Q: What volume of the conventional unit cell has been measured for LaAuO3 (Pbcm, Z = 4, diffraction)?
A: 300.3 Å³, or 15.02 Å³ per atom.